DFT results

Experimentally, ScSb (Fm-3m) has a cohesive energy of 774 kJ/mol (heats of formation) and a formation enthalpy of -224 kJ/mol (298 K, direct synthesis calorimetry). According to r²SCAN, ScSb (space group Pm-3m) has an energy above hull of 452 meV/atom, a cohesive energy of 3.95 eV/atom, a states at Fermi level of 0.78 per eV per atom, an unenhanced Sommerfeld coefficient of 3.66 mJ/(mol K²), a density of 5.84 g/cm³ and a formation energy with spin-orbit coupling of -0.670 eV/atom.

According to r²SCAN, the Sc-Hf-Rh compound Sc₅HfRh₆ (space group Cmmm) has an energy above hull of 0.0 meV/atom, a cohesive energy of 5.98 eV/atom, a states at Fermi level of 0.49 per eV per atom, an unenhanced Sommerfeld coefficient of 13.8 mJ/(mol K²), a density of 8.46 g/cm³ and a formation energy with spin-orbit coupling of -1.052 eV/atom.

According to r²SCAN, V₂PtN (vanadium platinum nitride) (space group P6₃/mmc) has an energy above hull of 71 meV/atom, a cohesive energy of 5.90 eV/atom, a states at Fermi level of 0.64 per eV per atom, an unenhanced Sommerfeld coefficient of 6.04 mJ/(mol K²), a density of 11.14 g/cm³ and a formation energy with spin-orbit coupling of -0.944 eV/atom.

At the r²SCAN level, the Ca-In-Sn compound Ca₃InSn₂ (space group P4/mmm) shows an energy above hull of 88 meV/atom, a cohesive energy of 3.16 eV/atom, a states at Fermi level of 0.39 per eV per atom, an unenhanced Sommerfeld coefficient of 5.46 mJ/(mol K²), a density of 4.60 g/cm³ and a formation energy with spin-orbit coupling of -0.630 eV/atom.

According to r²SCAN, the Hf-Cr-Rh compound Hf₂CrRh (space group P4/mmm) has an energy above hull of 45 meV/atom, a cohesive energy of 5.85 eV/atom, a states at Fermi level of 0.49 per eV per atom, an unenhanced Sommerfeld coefficient of 4.60 mJ/(mol K²), a density of 12.57 g/cm³ and a formation energy with spin-orbit coupling of -0.444 eV/atom.

As measured, Fe3O4 (Fd-3m) has a cohesive energy of 5 eV per atom (heat of atomization of crystalline solid) and a density of 5.2 g/cm³ (293 K). According to r²SCAN, magnetite (iron(II,III) oxide) (Fe3O4) (space group Fd3̄m) has an energy above hull of 0.0 meV/atom, a cohesive energy of 5.26 eV/atom, a states at Fermi level of 0.45 per eV per atom, an unenhanced Sommerfeld coefficient of 7.42 mJ/(mol K²) and a density of 5.28 g/cm³.

At the r²SCAN level, the Hf-Rh-Pt compound Hf₂RhPt (space group Pmc2₁) shows an energy above hull of 30 meV/atom, a cohesive energy of 7.02 eV/atom, a states at Fermi level of 0.75 per eV per atom, an unenhanced Sommerfeld coefficient of 7.08 mJ/(mol K²), a density of 14.95 g/cm³ and a formation energy with spin-orbit coupling of -1.055 eV/atom.

At the r²SCAN level, the Ca-Cu-Al compound Ca₈Cu₂Al (space group C2/m) shows an energy above hull of 88 meV/atom, a cohesive energy of 2.57 eV/atom, a states at Fermi level of 0.60 per eV per atom, an unenhanced Sommerfeld coefficient of 15.6 mJ/(mol K²) and a density of 2.28 g/cm³.

At the r²SCAN level, Li₃ScU₂S₆ (lithium scandium uranium sulfide) (space group C2/m) shows an energy above hull of 45 meV/atom, a cohesive energy of 4.93 eV/atom, a states at Fermi level of 0.12 per eV per atom, an unenhanced Sommerfeld coefficient of 3.5 mJ/(mol K²), a density of 4.98 g/cm³ and a formation energy with spin-orbit coupling of -1.804 eV/atom.

At the r²SCAN level, Pt2AgIn (space group P4/mmm) shows an energy above hull of 22 meV/atom, a cohesive energy of 4.52 eV/atom, a states at Fermi level of 0.25 per eV per atom, an unenhanced Sommerfeld coefficient of 2.36 mJ/(mol K²), a density of 15.26 g/cm³ and a formation energy with spin-orbit coupling of -0.333 eV/atom.

According to r²SCAN, Ce₃NdPm₂N₆ (cerium neodymium promethium nitride) (space group C2/m) has an energy above hull of 0.0 meV/atom, a states at Fermi level of 0.52 per eV per atom, an unenhanced Sommerfeld coefficient of 14.6 mJ/(mol K²), a density of 7.89 g/cm³ and a net moment without the 4f moments of Nd and Pm of 0.00 μB per formula unit.

At the r²SCAN level, the Sc-Pd-Sn compound Sc₂PdSn₂ (space group C2/m) shows an energy above hull of 60 meV/atom, a cohesive energy of 4.48 eV/atom, a states at Fermi level of 0.61 per eV per atom, an unenhanced Sommerfeld coefficient of 7.20 mJ/(mol K²), a density of 6.65 g/cm³ and a formation energy with spin-orbit coupling of -0.745 eV/atom.